Calculated properties

1. pyrite-type Se2Zn, temperature: 900, bands: hse06, carriers: electrons, doping: 19: perturbation theory (r2SCAN) high-frequency dielectric constant ε∞ used in the AMSET calculation 10.2
2. Br2CdClK [#11]: r2SCAN+rVV10 3p orbital population per K atom (occupied states) 6.0, occupied K 3p band center relative to the valence band maximum -11.67 eV, 4d orbital population per Cd atom (occupied states) 10, occupied Cd 4d band center relative to the valence band maximum -6.96 eV, 4p orbital population per Br atom (occupied states) 5.7, occupied Br 4p band center relative to the valence band maximum -1.40 eV
3. CoCuPtTi [#47]: r2SCAN ωp 2.72 eV, rms band velocity at the Fermi level 3.67 ×10⁵ m/s, interconnect figure of merit ρλ 29.6 ×10⁻¹⁶ Ω m², lowest free-carrier plasma energy 2.64 eV, ħω_p (max) 2.83 eV, ρλ product along the best axis 24.3 ×10⁻¹⁶ Ω m²
4. (11-20) Al2CuNi2 surface [#156], slab thickness = 5.9 Å: vdW-DF2 work function 4.48 eV
5. rutile F2Ni [#136]: r2SCAN+U shear modulus 43 GPa, Young modulus 117 GPa; vs experimental value: shear modulus 45.2 GPa (single crystal, Voigt-Reuss-Hill average of measured single-crystal constants)
6. (130) GeNV3 surface [#63], outermost layer Ge, subsurface 3 V: r2SCAN γ_surf 1.40 J/m2
7. Fe2Rb3Se4 [#62]: r2SCAN mean-field transition temperature TMF 834 K, asymptotic Curie temperature -149 K, total magnon bandwidth W_mag 130 meV, spin-wave velocity vsw (maximum) 30 km s⁻¹, minimum spin-wave velocity 3.1 km s⁻¹
8. BaO7Si2Zn2 [#63], T/K = 300: r2SCAN cubic-to-harmonic force ratio in percent at classical thermal displacements 15, percentage of the inverse lifetime of heat-carrying phonons due to four-phonon collisions 11, 100 × κC/(κP + κC) 11
9. Ag(001) on IrSi(011) (MnP structure): r2SCAN+rVV10 interface separation energy 2.31 J/m2, interfacial work of adhesion (bounded above by 2γ of the metal) 2.31 J/m2, contact angle θ 39 degrees, interfacial spacing d 1.80 Å
10. Al2Pd8Sb [#44]: r2SCAN 4d orbital population per Pd atom (occupied states) 9.4, DOS-weighted average of E − EF over occupied Pd 4d states -2.96 eV, 3p orbital population per Al atom (occupied states) 2.0, DOS-weighted average of E − EF over occupied Al 3p states -3.62 eV, 5s orbital population per Sb atom (occupied states) 1.5, DOS-weighted average of E − EF over occupied Sb 5s states -10.41 eV
11. I-42d AgAlSe2(110) on Fd-3m Si(111): r2SCAN+rVV10 shortest distance across the interface 2.33 Å
12. Ag6CuMg5 [#71]: r2SCAN ωp 7.31 eV, rms band velocity at the Fermi level 11.4 ×10⁵ m/s, interconnect figure of merit ρλ 11.0 ×10⁻¹⁶ Ω m², lowest free-carrier plasma energy 6.85 eV, ħω_p (max) 7.74 eV, ρλ product along the best axis 9.89 ×10⁻¹⁶ Ω m²